Benchmark for AlB2-type ZrB2 (P6/mmm)

Bulk modulus: expt.: 218 GPa; 215 GPa (AlB2 type); 240.1 GPa (single crystal, 300 K, rectangular parallelepiped resonance) | calculated: MS2 249 GPa; HSE06 hybrid DFT 252.5 GPa; r2SCAN meta-GGA 243 GPa; r2SCAN+D4 247 GPa; DFT (PBEsol) 250.7 GPa; DFT (PBE) 239 GPa; rev-vdW-DF2 243 GPa; HSEsol 261 GPa; optB86b-vdW 242 GPa; DFT-LDA 262 GPa; revPBE+D3 255 GPa; r2SCAN+rVV10 246 GPa; PBE0 254 GPa; RPBE 230 GPa
Thermal expansion at 300 K: expt.: 5.9 10⁻⁶/K (AlB2 type (C32), ceramic); 6.88 10⁻⁶/K (hexagonal, ceramic) | calculated: a learned potential, quasi-harmonic to first order, on a structure that the potential relaxed and DFT didn't 4.8 10⁻⁶/K; DFT-LDA 4.506 10⁻⁶/K; r2SCAN, quasi-harmonic to first order 5.1 10⁻⁶/K; PET-OMAD-S (machine-learned potential) 6.003 10⁻⁶/K; r2SCAN meta-GGA 5 10⁻⁶/K; DFT (PBE) 4.991 10⁻⁶/K; r2SCAN, fully quasi-harmonic 5.1 10⁻⁶/K; PBEsol, quasi-harmonic to first order 4.9 10⁻⁶/K; DFT (PBEsol) 4.656 10⁻⁶/K; PBEsol, fully quasi-harmonic 4.9 10⁻⁶/K
Poisson's ratio: expt.: 0.144 (AlB2 type); 0.15 (hexagonal) | calculated: HSE06 hybrid DFT 0.125; BLYP 0.146; rVV10 0.137; vdW-DF3-opt2 0.137; DFT-LDA 0.136; PBE0 0.12; DFT (PBE) 0.133; PET-OMat-S (machine-learned potential) 0.129; DFT (PBEsol) 0.134; revTPSS 0.13; vdW-DF-cx 0.136; r2SCAN meta-GGA 0.13; optB86b-vdW 0.138; r2SCANh 0.127
Resistivity at 300 K: expt.: 9.2 μΩ cm (hexagonal); 10 μΩ cm (AlB2-type hexagonal, ceramic, 300 K, four-probe ac resistivity); 6.36 μΩ cm (polycrystal, 99% dense, 298 K, van der Pauw) | calculated: r2SCAN meta-GGA 5.171 μΩ cm; DFT (PBEsol) 4.815 μΩ cm; phonons alone in r2SCAN, at 300 K 5.16 μΩ cm
C12: expt.: 57 GPa (hexagonal); 56.9 GPa (single crystal, 300 K) | calculated: PET-OMat-S (machine-learned potential) 38.11 GPa; HSE06 hybrid DFT 55 GPa; DFT (PBE) 54.39 GPa; DFT-LDA 60.58 GPa; vdW-DF3-opt2 59.3 GPa; optB88-vdW 61.1 GPa; r2SCAN meta-GGA 54.77 GPa; r2SCAN0 50.7 GPa; BEEF-vdW 56.8 GPa; HSEsol 55.6 GPa; BLYP 62.6 GPa; PBE0 51.8 GPa; r2SCAN+rVV10 55.2 GPa; DFT (PBEsol) 57.87 GPa
Debye temperature: expt.: 585 K; 910 K | calculated: DFT (PBE) 928.7 K; r2SCAN meta-GGA 940.5 K; DFT (PBEsol) 946.1 K; PET-OMAD-S (machine-learned potential) 862.6 K; DFT-LDA 958.3 K; PET-OMat-S (machine-learned potential) 910.2 K; HSE06 hybrid DFT 964.2 K; r2SCAN, from the elastic constants 936 K
Cohesive energy: expt.: 484.15 kcal/mol, or 6.9983 eV per atom (derived from formation enthalpy at 298 K); 7.11 eV per atom (hexagonal, atomization energy from thermochemical data at 298 K) | calculated: DFT (PBE) 7.25 eV/atom; r2SCAN meta-GGA 7.09 eV/atom; the RPA on formation and cohesion (on r2SCAN's orbitals) 6.77 eV/atom; RPA, on the r2SCAN structure 6.77 eV/atom; r2SCAN+rVV10 7.28 eV/atom
C66: expt.: 255.4 GPa (single crystal, 300 K, rectangular parallelepiped resonance) | calculated: r2SCAN meta-GGA 260 GPa; PBE0 282 GPa; optB86b-vdW 252 GPa; revPBE 247 GPa; DFT (PBEsol) 264 GPa; MS2 271 GPa; HSE06 hybrid DFT 276 GPa; RPBE 245 GPa; LAK 265 GPa; revTPSS 266 GPa; DFT-LDA 271 GPa; r2SCANh 270 GPa; DFT (PBE) 252 GPa; BEEF-vdW 254 GPa
Lattice constant c: expt.: 3.5 Å (hexagonal) | calculated: HSE06 hybrid DFT 3.518 Å; DFT (PBEsol) 3.508 Å; DFT (PBE) 3.543 Å; r2SCAN meta-GGA 3.552 Å; r2SCAN-L 3.556 Å; BLYP 3.611 Å; PBE0 3.522 Å; HSEsol 3.503 Å; rev-vdW-DF2 3.538 Å; r2SCAN+rVV10 3.544 Å; MS2 3.556 Å; optB88-vdW 3.563 Å; RPBE 3.56 Å; DFT-LDA 3.48 Å
Heat capacity at 300 K: expt.: 12 cal/(mol K) (heat capacity, 293 K); 48.2 J/(mol K) (heat capacity, C32, 298 K) | calculated: PBEsol, quasi-harmonic to first order, at constant pressure, with the electrons' part, if any 48.6 J/(K mol ZrB2); DFT-LDA 47.7 J/(K mol ZrB2); DFT (PBEsol) 48.18 J/(K mol ZrB2); PBEsol, quasi-harmonic to first order, at constant pressure 48.6 J/(K mol ZrB2); DFT (PBE) 49.05 J/(K mol ZrB2); a learned potential, quasi-harmonic to first order, at constant pressure, on a structure that the potential relaxed and DFT didn't 48.3 J/(K mol ZrB2); r2SCAN, quasi-harmonic to first order, at constant pressure 48.9 J/(K mol ZrB2); PET-OMAD-S (machine-learned potential) 50.22 J/(K mol ZrB2); r2SCAN meta-GGA 48.51 J/(K mol ZrB2)